* rhombohedral Ta3NbMoS10 (No. 160): r2SCAN+rVV10 convex hull distance ΔE_hull 10 meV per atom, cohesive energy (E_coh) 5.73 eV per atom, electronic DOS g(EF) 0.12 per eV per atom, unrenormalised electronic heat capacity coefficient 4.2 mJ/(mol K²), mass per unit volume 6.04 g cm⁻³, SOC-corrected formation energy -1.158 eV per atom
* kesterite Ag2ZnGeS4 (I-4): r²SCAN S_vib at 50 K 49.6 J/(mol K), S_vib at 100 K 112.0 J/(mol K), S_vib at 200 K 210.4 J/(mol K), S_vib at 298 K 280.0 J/(mol K), S_vib at 600 K 412.0 J/(mol K), S_vib at 1000 K 512.8 J/(mol K); vs measured: Ag2ZnGeS4 (phase not stated): standard entropy 336.3 J/(mol K) (298 K)
* hexagonal Sr2Au3Sn6 (No. 189): r²SCAN convex hull distance ΔE_hull 77 meV per atom, cohesive energy (E_coh) 3.45 eV per atom, electronic DOS g(EF) 0.35 per eV per atom, unrenormalised electronic heat capacity coefficient 9.1 mJ/(mol K²), mass per unit volume 8.25 g cm⁻³, SOC-corrected formation energy -0.420 eV per atom
* PtCu4Ag (P-1): r²SCAN convex hull distance ΔE_hull 87 meV per atom, cohesive energy (E_coh) 4.04 eV per atom, electronic DOS g(EF) 0.34 per eV per atom, unrenormalised electronic heat capacity coefficient 4.80 mJ/(mol K²), mass per unit volume 11.7 g cm⁻³, SOC-corrected formation energy -0.014 eV per atom
* NdFeO3 (Pnma): a learned potential, harmonic, on a structure that the potential relaxed and DFT didn't upper-to-lower edge frequency ratio of the lowest phonon band gap (machine-learning potential, 1 if no gap) 1, MLIP zero-point energy E_ZPE 59.5 meV per atom, S_vib (298 K, MLIP) 104.0 J/(mol K); vs measured: standard entropy 123.9 J/(mol K) (298.15 K)
* Ni3AlSi (C2/m): r²SCAN convex hull distance ΔE_hull 45 meV per atom, cohesive energy (E_coh) 4.99 eV per atom, electronic DOS g(EF) 0.43 per eV per atom, unrenormalised electronic heat capacity coefficient 5.10 mJ/(mol K²), mass per unit volume 6.94 g cm⁻³
* tetragonal ordered W0.5Mo0.5Si (No. 99): PBEsol+DMFT Sommerfeld coefficient 1.344 mJ/(mol K²)
* trigonal Ba7Sr2 (No. 162): r²SCAN convex hull distance ΔE_hull 13 meV per atom, cohesive energy (E_coh) 1.99 eV per atom, electronic DOS g(EF) 1.68 per eV per atom, unrenormalised electronic heat capacity coefficient 35.64 mJ/(mol K²), mass per unit volume 3.17 g cm⁻³
* cubic YMgCu2 (No. 225): r²SCAN convex hull distance ΔE_hull 41 meV per atom, cohesive energy (E_coh) 3.58 eV per atom, electronic DOS g(EF) 0.71 per eV per atom, unrenormalised electronic heat capacity coefficient 6.68 mJ/(mol K²), mass per unit volume 5.51 g cm⁻³
* cubic YTiInGa (No. 216), on the lattice of YScInGa: PBEsol+DMFT Sommerfeld coefficient 28.704 mJ/(mol K²)
* Ti2N (P-31m), (10-11) surface, 9.7 Å film: PBEsol+DMFT Sommerfeld coefficient 9.063 mJ/(mol K²)
* Ti2Rh2Co3Ni (Fmmm): PBEsol+DMFT Sommerfeld coefficient 34.312 mJ/(mol K²)